With PBE0, we obtain for Ba2ZrSnO6 (space group P4/mmm) a calculated lowest direct bandgap of 5.099 eV. In experiments on BaZr0.5Sn0.5O3 (alloy, Pm-3m), the band gap is 4.2 eV (UV-vis diffuse reflectance at room temperature).
With r2SCAN, we obtain for BeCu2GeS4 (space group I-4) a calculated lowest direct bandgap of 1.444 eV.
With HSE06, we obtain for LuNbS4 (space group C2/c) a calculated lowest direct bandgap of 1.149 eV.
Calculations on Sn2HfSiO6 (space group R3) (-3% biaxial strain in the (0001) plane) with evGW0@r²SCAN yield a calculated lowest direct bandgap of 4.808 eV.
With r2SCAN, we obtain for Sn3O4 (space group P21/c) (+2% uniaxial strain along [001]) a calculated lowest direct bandgap of 2.409 eV.
With HSE12s, we obtain for CdHg2S2Se (space group R3m) (-2.25% biaxial strain in the (0001) plane, other dimensions held) a calculated lowest direct bandgap of 0.789 eV.
With HSE06, we obtain for Ba4AsTe2Br (space group I4/mmm) a calculated lowest direct bandgap of 1.521 eV, a modulus of rigidity (Hill average) of 16.47 GPa, an aggregate Young's modulus Y (VRH) of 41.35 GPa, an elastic modulus C11 of 70.12 GPa, an elastic modulus C12 of 10.37 GPa and an elastic modulus C13 of 11.46 GPa.
Calculations on the (100) ordered In0.2Al0.8P0.2Sb0.8 surface (space group I-4) (9.6 Å film) with HSE06 yield a calculated lowest direct bandgap of 1.011 eV.
Calculations on KNaLiAs (space group R3m) with TASK yield a calculated lowest direct bandgap of 1.691 eV.
With r2SCAN, we obtain for K2MgCdAs2 (space group P-4m2) a calculated lowest direct bandgap of 1.048 eV.
With HSE06+D3(BJ), we obtain for skippenite (Bi2Se2Te) (space group R-3m) (+1.5% biaxial strain in the (0001) plane) a calculated lowest direct bandgap of 0.989 eV, a strain energy of 3.385 meV/atom and a half-trace of the in-plane stress tensor (compression negative) of 1.233 GPa. As measured, unstrained Bi2Se2Te (alloy, R-3m) has a band gap of 0.25 eV (ARPES at 10-80 K).
Calculations on rhombohedral perovskite KNbO3 (+1.6% biaxial strain in the (11-20) plane) with DD-PBE0 yield a calculated lowest direct bandgap of 4.917 eV.
With PBEsol, we obtain for Au6As2O6SeS (space group R3) a calculated lowest direct bandgap of 0.999 eV.
With HSE06+D3(BJ), we obtain for ZrSnS4 (space group C2/m) a calculated lowest direct bandgap of 1.415 eV.
Calculations on CsKAg2ZrS4 (space group P2) (+1.2% biaxial strain in the (010) plane) with r2SCAN yield a calculated lowest direct bandgap of 2.798 eV.
With M06-HF, we obtain for RbRhTe2 (space group R-3m) a calculated lowest direct bandgap of 5.586 eV.
Calculations on Ag2PtF6 (space group R-3) (+2.25% shear strain between [1-100] and [0001]) with SG4 yield a calculated lowest direct bandgap of 2.283 eV.
With B1WC, we obtain for AgCNS (space group R3m) a calculated lowest direct bandgap of 3.769 eV.
With r²SCAN0, we obtain for Na4Sn2Se3STe2 (space group P1) a calculated lowest direct bandgap of 3.450 eV.
With HSE06, we obtain for ordered In0.75Ga0.25P0.75As0.25 (space group Cm) a calculated lowest direct bandgap of 1.152 eV.
With GW (G₀W₀@PBEsol), we obtain for Mg2TlSbN4 (space group Pmn21) a calculated lowest direct bandgap of 1.394 eV.
Calculations on wurtzite CdSe (space group P63mc) (+1% biaxial strain in the (10-10) plane) with TPSS yield a calculated lowest direct bandgap of 0.701 eV. Measurements on unstrained CdSe (P63mc) find a band gap of 1.7 eV (bulk).
With HSE06, we obtain for ordered Ba0.5Sr0.5Nb2O6 (space group P2/m) (-2.4% biaxial strain in the (100) plane) a calculated lowest direct bandgap of 4.761 eV. In experiments on unstrained Ba0.5Sr0.5Nb2O6 (alloy, P4bm), the smallest direct gap is 4.4 eV (photoelectrolysis quantum efficiency).
Calculations on RbLiMgS2 (space group I-4m2) (on the lattice of KLiMgS2) with PBEsol yield a calculated lowest direct bandgap of 3.461 eV.